DFT results

vdW-DF2 run on C-type Sc₂O₃ finished: shear modulus of a randomly oriented polycrystal = 78.6 GPa, Young's modulus of a randomly oriented polycrystal = 203 GPa, isotropic Poisson ratio ν = 0.289, C11 = 256 GPa, C12 = 111 GPa, C13 = 111 GPa; vs measured: shear modulus 90.5 GPa (on a polycrystal), Young's modulus 229 GPa (powder, sonic resonance), Poisson's ratio 0.288 (polycrystal, 99.8% dense, ultrasonic pulse-echo)
vdW-DF-cx run on alpha-Fe2O3 in R-3c finished: shear modulus of a randomly oriented polycrystal = 76.2 GPa, Young's modulus of a randomly oriented polycrystal = 200 GPa, isotropic Poisson ratio ν = 0.313, C11 = 292 GPa, C12 = 134 GPa, C13 = 120 GPa; vs measured: shear modulus 92.8 GPa (hematite, isotropic mean value for mineral), Young's modulus 275 GPa (hematite), Poisson's ratio 0.311 (298 K), C11 355.9 GPa (single crystal, 298 K, ultrasonic)
revPBE+D3 run on brucite Mg(OH)₂ in No. 164 finished: shear modulus of a randomly oriented polycrystal = 45.5 GPa, Young's modulus of a randomly oriented polycrystal = 108 GPa, isotropic Poisson ratio ν = 0.190, C11 = 163 GPa, C12 = 44.1 GPa, C13 = 15.3 GPa; vs measured: shear modulus 35.8 GPa (Brillouin elastic constants), C11 156.7 GPa (brucite, trigonal, single crystal, 300 K, Brillouin scattering), C12 44.4 GPa (brucite (CdI2-type, trigonal), single crystal, 300 K, Brillouin spectroscopy), C13 12 GPa (brucite, trigonal, single crystal, 300 K, Brillouin scattering)
LDA run on rock-salt CeS finished: shear modulus of a randomly oriented polycrystal = 57.1 GPa, Young's modulus of a randomly oriented polycrystal = 145 GPa, isotropic Poisson ratio ν = 0.270, C11 = 286 GPa, C12 = 14.8 GPa, C13 = 14.8 GPa
vdW-DF3-opt2 run on phenakite (Be₂SiO₄) finished: shear modulus of a randomly oriented polycrystal = 95.9 GPa, Young's modulus of a randomly oriented polycrystal = 245 GPa, isotropic Poisson ratio ν = 0.276, C11 = 314 GPa, C12 = 136 GPa, C13 = 87.9 GPa; vs measured: shear modulus 98.9 GPa (phenacite, single crystal, 298 K, isotropic average), C11 341.9 GPa (phenacite, single crystal, 298 K), C12 148 GPa, C13 136 GPa (phenacite, single crystal, 298 K)
r2SCAN+U run on infinite-layer LaNiO₂ finished: shear modulus of a randomly oriented polycrystal = 72.0 GPa, Young's modulus of a randomly oriented polycrystal = 187 GPa, isotropic Poisson ratio ν = 0.299, C11 = 319 GPa, C12 = 135 GPa, C13 = 64.7 GPa
r2SCANh run on alpha-Li₂O finished: shear modulus of a randomly oriented polycrystal = 77.7 GPa, Young's modulus of a randomly oriented polycrystal = 181 GPa, isotropic Poisson ratio ν = 0.164, C11 = 223 GPa, C12 = 22.7 GPa, C13 = 22.7 GPa; vs measured: Young's modulus 140 GPa (ceramic), C11 216 GPa, C12 25 GPa
vdW-DF3-opt2 run on baddeleyite (ZrO₂) finished: shear modulus of a randomly oriented polycrystal = 89.3 GPa, Young's modulus of a randomly oriented polycrystal = 228 GPa, isotropic Poisson ratio ν = 0.275, C11 = 292 GPa, C12 = 164 GPa, C13 = 76.1 GPa; vs measured: shear modulus 97 GPa (monoclinic, polycrystal, extrapolated to zero porosity), Young's modulus 250 GPa (monoclinic), Poisson's ratio 0.3 (monoclinic, ceramic)
HSEsol run on rutile CoF₂ finished: shear modulus of a randomly oriented polycrystal = 35.0 GPa, Young's modulus of a randomly oriented polycrystal = 95.9 GPa, isotropic Poisson ratio ν = 0.368, C11 = 132 GPa, C12 = 116 GPa, C13 = 97.3 GPa; vs measured: shear modulus 39.2 GPa (single crystal, Voigt-Reuss-Hill average of measured single-crystal constants), Poisson's ratio 0.347 (rutile, 298 K, Hill average from single-crystal elastic constants, ultrasonic pulse)
vdW-DF-cx run on layered LiCoO₂ finished: shear modulus of a randomly oriented polycrystal = 95.3 GPa, Young's modulus of a randomly oriented polycrystal = 238 GPa, isotropic Poisson ratio ν = 0.247, C11 = 364 GPa, C12 = 106 GPa, C13 = 72.3 GPa; vs measured: shear modulus 80 GPa (pulse-echo ultrasound), Young's modulus 198 GPa (pulse-echo ultrasound), Poisson's ratio 0.24 (pulse-echo ultrasound)